Crystal & Space group & Case & experiment & Method & Remark & Result \\
\hline
K4ZnSi2O7 & P-1, No. 2 & - & - & HSE & - & computed minimum vertical gap between the valence and conduction bands 4.63 eV; computed Eg^SOC 4.49 eV \\
Tl3ScSb2Te6 & C2/m & - & - & r2SCAN+rVV10 & - & computed minimum vertical gap between the valence and conduction bands 0.99 eV; computed Eg^SOC 0.38 eV \\
Ba3PaF10 & Cmcm, No. 63 & - & - & HSE & - & computed minimum vertical gap between the valence and conduction bands 3.25 eV \\
Pr2TeS2 & P-3m1 & - & - & HSE & 4f levels left out & computed minimum vertical gap between the valence and conduction bands 2.76 eV; computed Eg^SOC 2.30 eV; computed smallest direct gap including spin–orbit coupling (SOC) 2.66 eV \\
AgTcH2F8 & P-1, No. 2 & - & - & r2SCAN+rVV10 & - & computed minimum vertical gap between the valence and conduction bands 0.32 eV \\
CaRu2H6 & Pnma, No. 62 & - & - & HSE & - & computed minimum vertical gap between the valence and conduction bands 1.78 eV \\
Cs2SnAs2 & Ibam, No. 72 & - & - & HSE & - & computed minimum vertical gap between the valence and conduction bands 2.00 eV; computed Eg^SOC 1.68 eV; computed smallest direct gap including spin–orbit coupling (SOC) 1.99 eV \\
Ba3PbMgUO9 & P4/nmm & - & - & HSE & - & computed minimum vertical gap between the valence and conduction bands 2.07 eV \\
C15H14O6 & P2_1, No. 4 & - & - & HSE & - & computed minimum vertical gap between the valence and conduction bands 4.87 eV; computed Eg^SOC 4.82 eV \\
La2Ti3O9 & P21/m & - & - & r2SCANh & - & computed minimum vertical gap between the valence and conduction bands 3.75 eV; computed Eg^SOC 3.54 eV; mass per unit volume 5.47 g/cm3; energy relative to the most stable decomposition products 21 meV per atom \\
CaSbF5 & Cc, No. 9 & - & - & HSE & - & computed minimum vertical gap between the valence and conduction bands 6.07 eV; computed Eg^SOC 6.01 eV; computed smallest direct gap including spin–orbit coupling (SOC) 6.02 eV \\
BaYbMgAs2 & Cmc2_1, No. 36 & - & - & HSE & - & computed minimum vertical gap between the valence and conduction bands 0.79 eV; computed Eg^SOC 0.32 eV; computed smallest direct gap including spin–orbit coupling (SOC) 0.41 eV \\
NaSrAs & P-62m, No. 189 & - & - & GW (G0W0@r2SCAN) & - & computed minimum vertical gap between the valence and conduction bands 2.00 eV; spectral weight of the quasiparticle peak at the VBM 0.76; Z_CBM 0.78; computed Eg^SOC 1.97 eV; computed smallest direct gap including spin–orbit coupling (SOC) 1.97 eV \\
In7RhGeO8 & F-43m, No. 216 & - & - & HSE & - & computed minimum vertical gap between the valence and conduction bands 1.74 eV; computed Eg^SOC 1.66 eV \\
C7H9FO3 & P2_12_12_1, No. 19 & - & - & HSE & - & computed minimum vertical gap between the valence and conduction bands 4.76 eV; computed Eg^SOC 4.62 eV \\
C10H10O4 & P-1, No. 2 & - & - & HSE & - & computed minimum vertical gap between the valence and conduction bands 5.99 eV; computed Eg^SOC 5.97 eV \\
PbY2IrO8 & Cmmm, No. 65 & - & - & HSE & - & computed minimum vertical gap between the valence and conduction bands 0.80 eV \\
AuSeO4 & P-1 & - & - & HSE & - & computed minimum vertical gap between the valence and conduction bands 1.11 eV; computed Eg^SOC 0.98 eV; computed smallest direct gap including spin–orbit coupling (SOC) 1.02 eV \\
monazite-type strontium selenate & - & - & - & HSE & - & computed minimum vertical gap between the valence and conduction bands 5.99 eV; computed Eg^SOC 5.97 eV \\
Sc3RhS6 & R-3, No. 148 & - & - & HSE & - & computed minimum vertical gap between the valence and conduction bands 1.67 eV; computed Eg^SOC 1.41 eV \\
PbPaCl6 & C2/m & - & - & r2SCAN+rVV10 & - & computed minimum vertical gap between the valence and conduction bands 1.08 eV; computed Eg^SOC 0.81 eV \\
A-type dipraseodymium trioxide & - & - & - & HSE & 4f levels left out & computed minimum vertical gap between the valence and conduction bands 5.54 eV \\
Pb5S2I6 & C2/m, No. 12 & on the r2SCAN+rVV10 structure & band gap 1.73 eV (diffuse reflectance) & PBEsol-1/2 & - & computed minimum vertical gap between the valence and conduction bands 2.88 eV \\
C15H18N2O & P-1, No. 2 & - & - & r2SCAN+rVV10 & - & computed minimum vertical gap between the valence and conduction bands 3.06 eV \\
AgMnO3 & P4/mbm, No. 127 & - & - & HSE & - & computed minimum vertical gap between the valence and conduction bands 0.52 eV \\
MoPoO5 & P21/c & - & - & HSE & - & computed minimum vertical gap between the valence and conduction bands 3.62 eV; computed Eg^SOC 3.16 eV \\
Cs2Cu(CO3)2 & C2/m, No. 12 & - & - & HSE & - & computed minimum vertical gap between the valence and conduction bands 3.81 eV \\
Li5OsO5 & C2/m & - & - & r²SCAN & - & computed minimum vertical gap between the valence and conduction bands 1.39 eV; computed Eg^SOC 1.21 eV \\
Ni13Al4Sb2Si2O28 & C2/m, No. 12 & - & - & r2SCAN+U & - & computed minimum vertical gap between the valence and conduction bands 2.84 eV; computed Eg^SOC 2.67 eV \\
Rb2Pu(PO4)2 & P-3 & - & - & r²SCAN & - & computed minimum vertical gap between the valence and conduction bands 1.42 eV; computed Eg^SOC 1.48 eV \\
Rb3Bi2Cl6F3 & P-3m1 & - & - & HSE & - & computed minimum vertical gap between the valence and conduction bands 4.15 eV; computed Eg^SOC 3.28 eV; computed smallest direct gap including spin–orbit coupling (SOC) 3.34 eV \\
C15H11AgCl3N5O3 & P-1 & - & - & HSE & - & computed minimum vertical gap between the valence and conduction bands 2.93 eV; computed Eg^SOC 2.92 eV \\